Table 7. First ionization energy of some elements
Element	IE (eV)
titanium	6.83
argon	15.76
helium	24.59
thulium	6.18
neon	21.56
bismuth	7.29